First-principles data

1. chalcopyrite CuAlS2 [I-42d], Mg on Cu's site, in the growth that favours it most: r2SCAN with HSE06 band edges formation energy (E_F = E_g/2) 0.81 eV
2. monoclinic Cu2(CH4N2S)(CN)2 [#4]: DFT (r2SCAN) elastic modulus c44 16.3 GPa, elastic modulus c55 7.3 GPa, elastic modulus c66 5.4 GPa, elastic modulus c15 -1.9 GPa, elastic modulus c25 -2.8 GPa, elastic modulus c35 -3.5 GPa
3. Tb5Tl3 [I4/mcm]: DFT (r2SCAN) (remark: 4f moments left out) highest magnetic moment on any atom 0.12 μB, μ_0M_s 0.06 T, magnitude of the spin polarisation of the Fermi-level density of states 56 %, energy change from FM to the most stable non-FM ordering 7 meV per magnetic atom
4. hexagonal Pd3Zn3Al2 [#189]: DFT (r2SCAN) enthalpy of formation -0.57 eV per atom
5. hexagonal MgAl5 [#187]: DFT (r2SCAN) imaginary part of the interband dielectric function at 3 eV 4.2, imaginary part of the interband dielectric function at 5 eV 0.91
6. tetragonal MgZrCoRh [#99]: DFT (r2SCAN) ω_p 2.40 eV, root-mean-square Fermi velocity 3.04 ×10⁵ m/s, bulk resistivity × electron mean free path 28.7 ×10⁻¹⁶ Ω m², minimum plasma frequency 1.53 eV, Drude plasma energy (maximum over directions) 2.73 eV, ρ_0λ along the best axis 22.5 ×10⁻¹⁶ Ω m²
7. orthorhombic Ba2Al2O5 [#74], holes: r2SCAN + spin-orbit coupling (PF/τ)_max (300 K) 18 ×10¹⁰ W/(m K² s), (PF/τ)_max (600 K) 32 ×10¹⁰ W/(m K² s), (PF/τ)_max (900 K) 36 ×10¹⁰ W/(m K² s)
8. trigonal MgZn7O8 [#156], aluminum-on-zinc substitution (AlZn), Wyckoff 3d, x = 0.83, y = 0.17, z = 0.5: hybrid DFT (HSE06) trap level E_t − E_v (1+/0) 2.77 eV, trap depth E_c − E_t (1+/0) 0.04 eV
9. gallium antimonide (GaSb): revPBE (remark: without LO-TO splitting) highest phonon wavenumber at q = 0 (without LO–TO splitting) 205 cm-1; vs observed: highest zone-centre phonon = 225.6 cm⁻¹ (zinc blende, Raman scattering)
10. rhombohedral lithium hexafluoroniobate (LiNbF6) [#148]: DFT (r2SCAN) conduction-band density-of-states effective mass 33 m_0, CB effective density of states at room temperature 4.8e+21 cm^-3, gap to the next-higher conduction band 0.00 eV, hole eff. mass 14 m_0, DOS effective mass m*_DOS (holes) 28 m_0, hole effective density of states (Nv) at room temperature 3.8e+21 cm^-3
11. orthorhombic CrOF [#63]: r2SCAN+U+rVV10 (remark: elastically unstable) elastic modulus c11 327 GPa, elastic modulus c12 7.7 GPa, elastic modulus c13 37.5 GPa, elastic modulus c22 38.1 GPa, elastic modulus c23 27.3 GPa, elastic modulus c33 276 GPa
12. Sr2BiSe4 [Pbam]: r2SCAN+rVV10 reflectance dip wavelength 690 nm, minimum reflectance of the dip 15 %
13. orthorhombic Mg8PdAu2 (001) surface [#71], film 6.2 angstroms in thickness: DFT-PBEsol WF 3.88 eV
14. rhombohedral BaAgSb [#160]: r2SCAN+rVV10 shifted to the HSE06 gap n(0) 3.45, optical dielectric constant 11.9, index of refraction at 589 nm 3.84, zero-frequency electronic birefringence Δn(0) 0.494, optical anisotropy Δn (589 nm) 0.422, direct absorption edge (α = 1 μm⁻¹) 1.04 eV
15. orthorhombic FeCoO4 [#44]: DFT (r2SCAN) (remark: doubtful) enthalpy of formation -1.25 eV per atom
16. orthorhombic Mg2AsN3 [#36]: derived from AMSET without the carriers' screening of phonons (r2SCAN's bands fitted to HSE06's, with spin-orbit coupling), and from the phonons' Boltzmann equation (r2SCAN+rVV10) ZT_max (p-type, T = 900 K, κ_ph scaled from 300 K) 0.046
17. tetragonal Rb4Ag3F10 [#139]: DFT (r2SCAN) (remark: metallic, and in good metals electrons carry most of the heat) K/G 3.09, longitudinal sound velocity 3.96 km/s, S-wave velocity V_S 1.88 km/s, average acoustic velocity 2.12 km/s, Debye temperature T_D 243 K, minimum lattice thermal conductivity κ_min 0.64 W/(m·K)
18. hexagonal LaPdSb [#194]: r2SCAN+rVV10 (remark: has imaginary modes; without LO-TO splitting) highest phonon wavenumber at q = 0 (without LO–TO splitting) 187 cm-1
19. CuSn2As3 [Cc], (010) surface, ending in As over CuSnAs: r2SCAN+rVV10 WF 4.71 eV
20. monoclinic Sm4N2S3 [#12], calculated at 300 K: DFT (r2SCAN) median mean free path of heat carriers 49 nm, median group velocity v_g of the heat carriers 2.4 km/s, median phonon lifetime (heat-carrying modes) 20 ps
21. orthorhombic SrZnGaAl2 [#44]: DFT (r2SCAN) enthalpy of formation -0.36 eV per atom
22. orthorhombic CH3KN2O [#61]: r2SCAN+rVV10 average QTAIM atomic volume of K 20.0 Å3, average QTAIM atomic volume of C 4.3 Å3, average QTAIM atomic volume of O 15.2 Å3, average QTAIM atomic volume of N 17.4 Å3, average QTAIM atomic volume of H 3.0 Å3
23. Ni4CuIn5 [P3m1]: DFT-PBEsol atomic volume 16.5 A^3/atom
24. rhombohedral GaAlF6 [#148], oxygen-on-fluorine substitution (OF): r2SCAN with HSE06 band edges trap level E_t − E_v (1+/0) 1.95 eV, trap depth E_c − E_t (1+/0) 6.97 eV, trap level E_t − E_v (0/1-) 4.99 eV, trap depth E_c − E_t (0/1-) 3.94 eV